DFT results

We ran r²SCAN + spin-orbit coupling on diiron silicide (space group P-62m) and found that its magnetic polarization J (spin only) is 1.45 T. We ran r²SCAN+rVV10 on Y5CoTe4 (space group I4/m) and found that its Te 5p orbital occupancy per atom is 4.6 and its mean energy of the filled tellurium 5p states measured from the valence band edge is -3.71 eV. When electrons in lead sesquioxide (space group Cmcm) is calculated with r²SCAN + spin-orbit coupling, the peak τ-scaled power factor σS²/τ at 900 K under the constraint abs(S) ≥ 100 μV K⁻¹ is 14 ×10¹⁰ W/(m K² s). We ran PBEsol+DMFT on RuAl3 (space group Pm-3n) and found that its largest long-lived d-shell local moment in the paramagnetic state is 0.058 Bohr magnetons, its maximum equal-time d-shell moment is 1.404 Bohr magnetons and its ratio of the quasiparticle effective mass to the band mass is 1.071. We ran r²SCAN on Heusler Co2HfAl and found that its per-axis rms displacement of Co atoms from equilibrium at 0 K is 0.039 Å, its per-axis rms displacement of Hf atoms from equilibrium at 0 K is 0.027 Å and its per-axis rms displacement of Al atoms from equilibrium at 0 K is 0.047 Å. We ran r²SCAN on Ta6Mo5Ir (space group Immm) and found that its imaginary part of the interband dielectric function at 3 eV is 20 and its imaginary part of the interband dielectric function at 5 eV is 15. We ran r²SCAN with HSE06 band edges on a S-on-F substitution in thorium nitride fluoride (space group R-3m) (under the most favorable growth conditions for the defect) and found that its formation energy for E_F in the middle of the band gap is 1.57 eV. We ran PBEsol on Sr4Zr4O11 (space group Amm2) and found that its median optical transition energy is 4.352 eV. We ran r²SCAN on molybdenum mononitride (space group Pnma) and found that its minimum Mo–N interatomic distance is 2.15 Å. We ran r²SCAN on MnCr2HfS6 (space group R3) and found that its atomisation energy per atom including spin-orbit effects is 4.60 eV/atom. We ran HSE06+D3(BJ) on indium monotelluride (space group R-3m) and found that its calculated direct gap E_g,dir is 0.914 eV. Measurements on InTe (tetragonal TlSe-type, I4/mcm) find a band gap of 0.4 eV (77 K, scanning tunnelling spectroscopy). We ran r²SCAN+rVV10 on Y3Ag3SnSe8 (space group R-3m) and found that its reflectivity (450 nm) is 32 %, its reflectivity (550 nm) is 30 %, its reflectivity (633 nm) is 27 % and its reflectivity (650 nm) is 26 %. We ran r²SCAN on Ni2TiGa (space group P6_3/mmc) and found that its imaginary part of the interband dielectric function at 0.5 eV is 14, its imaginary part of the interband dielectric function at 0.75 eV is 28, its imaginary part of the interband dielectric function at 1 eV is 39, its imaginary part of the interband dielectric function at 1.25 eV is 34, its imaginary part of the interband dielectric function at 1.5 eV is 31 and its imaginary part of the interband dielectric function at 2 eV is 20. When CoPt3 deposited on 3C-SiC(100) is calculated with r²SCAN, the areal energy density of the interface is 0.51 J m⁻². When HfZr2Ni4Sb4 (space group I-42m) is calculated with r²SCAN + spin-orbit coupling (remark: The undoped crystal's own electrons and holes change the coefficient by 10 μV/K or more up to 10¹⁸ per cm³ at 600 K and up to 10¹⁹ at 900 K, and the second set's often at heavier doping and lower temperature too. Those values, of which some even have their sign reversed, hang on the gap, and on giving electrons and holes the same relaxation time. HSE06 gives these bands a gap of 0.82 eV), the Seebeck tensor component S_aa at 600 K without doping is 138 μV K⁻¹, the Seebeck tensor component S_aa at 900 K without doping is -31 μV K⁻¹, the Seebeck coefficient along c at zero doping and T = 600 K is -474 μV K⁻¹ and the Seebeck coefficient along c at zero doping and T = 900 K is -337 μV K⁻¹. We ran r²SCAN on the (0 0 1) surface plane of Co2O(PO4) (space group I4_1/amd) (terminated by half a layer of Co over 2 O) and found that its E_surf is 0.75 J m⁻². We ran r²SCAN+rVV10 on NiCrTe4 (space group C2/m) and found that its calculated band gap E_g is 0.00 eV. We ran r²SCAN on perovskite gadolinium scandate and found that its atomic volume is 12.5 Å³/atom. Measurements on it find a volume of 12.47 Å³/atom (diffraction). When Pt2Te3(0001) (R-3m) on MoSe2(0001) (P6_3/mmc) is calculated with r²SCAN+rVV10 (remark: this method failed a lab check: work of separation), the ideal work of separation (W_sep) is 0.309 J m⁻². When Zn2MnSe3 (space group Cc) is calculated with r²SCAN, the average on-site harmonic force constant for zinc is 95 N/m, the average on-site harmonic force constant for manganese is 105 N/m and the average on-site harmonic force constant for selenium is 131 N/m. We ran r²SCAN on CaCo2Ga9 (space group P6/mmm) and found that its (ρλ)_max (worst transport axis) is 34.3 ×10⁻¹⁶ Ω m². When rutile germanium oxide is calculated with r²SCAN, the Fröhlich coupling constant α for electrons is 1.13, the polaron binding energy E_pol (electron) is 99 meV, the electron-polaron mass m_pol is 0.33 m0, the Fröhlich coupling constant α for holes is 2.52, the h⁺ polaron binding energy is 226 meV and the polaron effective mass m_p* (holes) is 2.3 m0. When a N-on-S substitution in stannite-type CZGS is calculated with DD-RSH-CAM, the (0/-) CTL above the VBM is 1.28 eV and the (0/-) CTL below the CBM is 0.86 eV. We ran HSE06 on NaBrF2 (space group P6_3/mmc) and found that its calculated band gap E_g is 3.15 eV.